Calculated properties

Cr3Ta8O24 (Imm2) by HSE06 hybrid DFT -> computed band gap 0.0 eV
Cs2RbMg3H9 (R-3m, No. 166), -3% uniaxial strain along [11-20] by rev-vdW-DF2 -> computed band gap 2.9 eV
SrBi2HfO6 (R3, No. 146), at 3 GPa by HSE12 -> computed band gap 4.6 eV
Y4MgV3O12 (P-1, No. 2) by HSE06 hybrid DFT -> computed band gap 2.0 eV
Ba3SeO6 (R-3, No. 148) by HSE06 hybrid DFT -> computed band gap 4.7 eV
Se3S (P3121, No. 152) by TASK -> computed band gap 2.0 eV
TlGaSSe (P3m1, No. 156), +0.75% uniaxial strain along [1-100] by LMBJ -> computed band gap 1.0 eV
MgInCu4 (F-43m, No. 216) by DFT (PBEsol) -> computed band gap 0.0 eV
Hf6InBi (Pm-3, No. 200) by r2SCAN meta-GGA -> computed band gap 0.0 eV
RbScSe2 (R3m, No. 160) by DFT (PBEsol) -> computed band gap 1.4 eV
ScRhPt2 (P4/mmm, No. 123) by N12-SX -> computed band gap 0.0 eV
Ba3In2(AsO4)4 (P21/c, No. 14) by HSE06 hybrid DFT -> computed band gap 5.0 eV
LaIrGeO (P4/nmm, No. 129) by HSE06 hybrid DFT -> computed band gap 0.0 eV
CaAu2Sn (P63/mmc, No. 194) by HSE06 hybrid DFT -> computed band gap 0.0 eV
aluminum nitride (AlN) (Fm-3m, No. 225) by HSE06 hybrid DFT -> computed band gap 6.1 eV; vs experimental value: AlN (phase not stated): band gap 6.3 eV (5 K)
Ca5VO6 (C2/m, No. 12), -1% uniaxial strain along [010] by DFT (PBEsol) (remark: not the ground state) -> computed band gap 0.3 eV
KLi4TlBi2 (P4/mmm) by HSE06 hybrid DFT -> computed band gap 0.2 eV
SnIn4Se7 (P-3m1, No. 164) by BEEF-vdW -> computed band gap 0.0 eV
Y-cesium tin iodide, on the r2SCAN+rVV10 structure by mTASK -> computed band gap 3.2 eV
Al2BP3 (P3m1, No. 156), +3% uniaxial strain along [0001] by HSE06 hybrid DFT -> computed band gap 1.6 eV
FeRh3Al2 (P4/mmm, No. 123), +3% uniaxial strain along [100] by HISS -> computed band gap 0.0 eV
Ca4NBr5 (C2/m, No. 12) by HSE06 hybrid DFT -> computed band gap 3.8 eV
GdAl3(BO3)4 (C2) by HSE06 hybrid DFT -> computed band gap 7.1 eV; vs experimental value: GdAl3(BO3)4 (R32): optical gap 7.08 eV (UV transmission cut-off edge)
ZrBr2 (P-1) by HSE06 hybrid DFT -> computed band gap 1.1 eV